Computed values

formula, space group, system, method, remark, result, lab value
Sr5Ta4O15, P-3m1, -, DFT-HSE06, -, calculated minimum direct band gap 4.48 eV; calculated electronic band gap Eg with SOC included 4.35 eV, "band gap 4.75 eV (powder), band gap 4.75 eV (hexagonal, powder)"
Na2CdSnS4, C2, -, BLYP, -, calculated minimum direct band gap 1.71 eV, -
K3CeTb2S6, C2/m, -, DFT-HSE06, 4f levels left out, calculated minimum direct band gap 2.91 eV, -
CaB6O10, P2_1/c, -, DFT-HSE06, -, calculated minimum direct band gap 7.70 eV; calculated electronic band gap Eg with SOC included 7.69 eV, -
Nd4CuMn3P3O4Te, P4/nmm, -, DFT-HSE06, 4f levels left out, calculated minimum direct band gap 1.23 eV, -
ZnSiP2, P-4m2, -, DFT-HSE06, -, calculated minimum direct band gap 1.46 eV, "ZnSiP2 (I-42d): smallest direct gap 2.96 eV (300 K, electroreflectance)"
CuTa3O8, C2/m, -, DFT-HSE06, -, calculated minimum direct band gap 2.55 eV; calculated electronic band gap Eg with SOC included 2.49 eV, -
Li2LaPrO2Se2, P4mm, -, DFT-HSE06, 4f levels left out, calculated minimum direct band gap 3.61 eV, -
K3PbPu3Se8, R-3m, -, DFT-HSE06, -, calculated minimum direct band gap 0.20 eV, -
InCrO4, Cmcm, -, r2SCAN+U, -, calculated minimum direct band gap 0.58 eV, -
AgCdCl3, C2/m, -, DFT-HSE06, -, calculated minimum direct band gap 3.45 eV; calculated electronic band gap Eg with SOC included 3.39 eV, -
antifluorite Na2Te, -, geometry: r2SCAN-rVV10, G0W0@r2SCAN, -, calculated minimum direct band gap 3.98 eV, -
Sr2Cr3O8, P-1, -, DFT-HSE06, -, calculated minimum direct band gap 2.13 eV, -
Na14Mg2O9, P-3, -, DFT-HSE06, -, calculated minimum direct band gap 3.47 eV; calculated electronic band gap Eg with SOC included 3.45 eV, -
NaInSn2Br6, P1, -, DFT-HSE06, -, calculated minimum direct band gap 3.25 eV; calculated electronic band gap Eg with SOC included 3.09 eV; calculated spin-orbit-corrected direct band-gap energy 3.20 eV, -
Zn2AsN3, Imm2, -, DFT-r2SCAN, -, calculated minimum direct band gap 0.89 eV, -
SrAg2PuCl8, P-1, -, r2SCAN+U, -, calculated minimum direct band gap 0.47 eV; calculated electronic band gap Eg with SOC included 0.57 eV, -
K2Mo3As4O20, C2/c, -, DFT-HSE06, -, calculated minimum direct band gap 4.35 eV; calculated electronic band gap Eg with SOC included 4.33 eV, -
CaSnTeO6, P-31c, -, DFT-r2SCAN, -, calculated minimum direct band gap 3.62 eV; calculated electronic band gap Eg with SOC included 3.49 eV, -
Mg2HgZnTe4, I-4, -, DFT-HSE06, -, calculated minimum direct band gap 2.12 eV; calculated electronic band gap Eg with SOC included 1.83 eV, -
monticellite (CaMgSiO4), Pnma, -, rev-vdW-DF2, -, calculated minimum direct band gap 4.68 eV, -
K3NS2O6·H2O, P-1, -, DFT-HSE06, -, calculated minimum direct band gap 6.62 eV, -
trigonal Te, -, -, DFT-HSE06, -, calculated minimum direct band gap 0.63 eV, band gap 0.33 eV (0 K)
Eu3ZnNb2O9, P-3m1, -, DFT-HSE06, -, calculated minimum direct band gap 1.60 eV, -